Simulation summary

crystal, symmetry, case, functional, remark, average volume per atom [A^3/atom], lab value
CsLiMgH4, R3m, -, DFT (r2SCAN), -, 15.3, -
Bi3Os3O11, Pn-3, -, DFT (r2SCAN), -, 12.0, -
K2La2Ti3O10, I4/mmm, -, DFT (r2SCAN), -, 13.2, -
GaCr4S8, F-43m, -, DFT (r2SCAN), -, 18.5, -
triclinic PCl3, P-1, -, r2SCAN+D3(BJ), -, 27.8, -
BaMgAsH, P3m1, -, DFT (r2SCAN), -, 22.5, -
monoclinic Cs2SrZn2Se4, C2/m, -, r2SCAN+rVV10, -, 30.6, -
tetragonal Sc2ZrGaC, P4/mmm, -, DFT (r2SCAN), -, 17.8, -
pyrochlore Lu2Ti2O7, Fd-3m, at a pressure of 4.5 GPa, DFT-PBEsol, -, 11.0, -
Ru, -, -, revPBE+D3, -, 13.3, volume = 13.55 Å³/atom (diffraction)
orthorhombic FeNiB2, Pmc2_1, -, revTPSS, -, 7.7, -
monoclinic Co4Ru3Al, Cm, -, MACE-MPA-0 (machine-learned potential), -, 12.4, -
orthorhombic Sr3Zn2Ga9, Immm, -, DFT (r2SCAN), -, 20.7, -
monoclinic MgPd2Ag, C2/m, -, r2SCAN+D3(BJ), -, 15.5, -
trigonal BaCaPd2In2, P-3m1, -, DFT (r2SCAN), -, 26.5, -
trigonal CsCrTe2O8, P-3, -, DFT (r2SCAN), -, 18.0, -
tetragonal YMg30CrO32, P4/mmm, -, r2SCAN+U, -, 9.6, -
rhombohedral Co3Ga4, R-3m, -, DFT (r2SCAN), -, 12.8, -
orthorhombic Zr2TiPd2In3, Amm2, -, DFT (r2SCAN), -, 19.7, -
Mg2SSe, I-42d, -, DFT (r2SCAN), -, 24.4, -
orthorhombic Ti3V, Cmcm, -, BEEF-vdW, -, 16.3, -
tetragonal CaGa2SiN4, I-42m, at a pressure of 3 GPa, r2SCAN-L, -, 11.5, -
monoclinic Ra6Te5S, C2/m, -, r2SCAN+rVV10, -, 45.0, -
hexagonal Y3MnAl3Si2, P-62m, -, DFT-PBEsol, not the ground state, 18.7, -